alpha-bismuth by BLYP -> second-order elastic constant C33 8.5 GPa, second-order elastic constant C44 2.4 GPa, second-order elastic constant C66 16.3 GPa; vs lab value: C33 38.2 GPa (single crystal, 298 K, adiabatic), C44 11.3 GPa (single crystal, 293 K, ultrasonic), C66 19.41 GPa (290 K, ultrasonic pulse echo)
cubic nickel disulfide by optB88-vdW -> second-order elastic constant C33 152 GPa, second-order elastic constant C44 54.8 GPa, second-order elastic constant C66 54.8 GPa
hexagonal GaAuNb (P63/mmc) by r²SCAN -> second-order elastic constant C33 248.1 GPa, second-order elastic constant C44 71.40 GPa, νH 0.321, polycrystalline P-wave velocity 4.715 km s⁻¹, S-wave velocity of the polycrystalline material 2.421 km s⁻¹, Debye temperature from elastic constants 315.9 K
tetragonal GaIr4Ca2Si3 (P-4m2) by GGA-PBEsol -> second-order elastic constant C33 232.3 GPa, second-order elastic constant C44 51.36 GPa, νH 0.346, polycrystalline P-wave velocity 4.885 km s⁻¹, S-wave velocity of the polycrystalline material 2.372 km s⁻¹, Debye temperature from elastic constants 309.9 K
tetragonal Hf2LaKO6 (P4/mmm) by GGA-PBEsol -> second-order elastic constant C33 380.6 GPa, second-order elastic constant C44 76.72 GPa, νH 0.270, polycrystalline P-wave velocity 6.333 km s⁻¹, S-wave velocity of the polycrystalline material 3.555 km s⁻¹, Debye temperature from elastic constants 493.8 K
tetragonal ZnZrHfMg (P4mm) by GGA-PBEsol -> second-order elastic constant C33 116.7 GPa, second-order elastic constant C44 63.86 GPa, directionally averaged bare plasma frequency 3.847 eV, unscreened plasma energy in the basal plane 4.311 eV, Drude plasma frequency for light polarized along c 2.688 eV, orientation-averaged ρλ product 13.25 10⁻¹⁶ Ω m²
tetragonal Rh6TaV (P4/mmm) by GGA-PBEsol -> second-order elastic constant C33 453.5 GPa, second-order elastic constant C44 211.5 GPa, νH 0.253, polycrystalline P-wave velocity 6.360 km s⁻¹, S-wave velocity of the polycrystalline material 3.656 km s⁻¹, Debye temperature from elastic constants 504.6 K
trigonal ZrSc2Ba3O9 (P-3m1) by GGA-PBEsol -> second-order elastic constant C33 214.9 GPa, second-order elastic constant C44 82.95 GPa, νH 0.276
tetragonal ZnNiAs (P4/nmm) by GGA-PBEsol -> second-order elastic constant C33 242.5 GPa, second-order elastic constant C44 46.35 GPa, directionally averaged bare plasma frequency 4.970 eV, unscreened plasma energy in the basal plane 5.027 eV, Drude plasma frequency for light polarized along c 4.856 eV, orientation-averaged ρλ product 11.40 10⁻¹⁶ Ω m²
cubic ytterbium telluride (YbTe) (Fm-3m) by GGA-PBEsol -> second-order elastic constant C33 122 GPa, second-order elastic constant C44 20.0 GPa, second-order elastic constant C66 20.0 GPa
grossular (Al2Ca3Si3O12) by optB88-vdW -> second-order elastic constant C33 308 GPa, second-order elastic constant C44 98.0 GPa, second-order elastic constant C66 98.0 GPa; vs lab value: C44 105 GPa (295 K, Brillouin scattering)
tetragonal Ba2TeSe2 (I4/mmm) by GGA-PBEsol -> second-order elastic constant C33 88.56 GPa, second-order elastic constant C44 -7.05 GPa
trigonal TiZrHfSe6 (P312) by HSE06+D3(BJ) -> second-order elastic constant C33 62.38 GPa, second-order elastic constant C44 20.12 GPa, νH 0.203
tetragonal calcium tungstate by r2SCAN+rVV10 -> second-order elastic constant C33 142 GPa, second-order elastic constant C44 35.7 GPa, second-order elastic constant C66 43.4 GPa; vs lab value: C33 130.18 GPa (single crystal), C44 35.6 GPa (4.2 K, ultrasound velocities), C66 38.7 GPa (tetragonal, single crystal, 298 K)
Mo4CuGeC2 (P-6m2) by r²SCAN -> second-order elastic constant C33 278.2 GPa, second-order elastic constant C44 95.48 GPa, νH 0.323, polycrystalline P-wave velocity 6.204 km s⁻¹, S-wave velocity of the polycrystalline material 3.171 km s⁻¹, Debye temperature from elastic constants 449.5 K
tetragonal Ir4ZrMg3 (P4/mmm) by GGA-PBEsol -> second-order elastic constant C33 242.3 GPa, second-order elastic constant C44 103.9 GPa, νH 0.292, polycrystalline P-wave velocity 4.744 km s⁻¹, S-wave velocity of the polycrystalline material 2.573 km s⁻¹, Debye temperature from elastic constants 344.4 K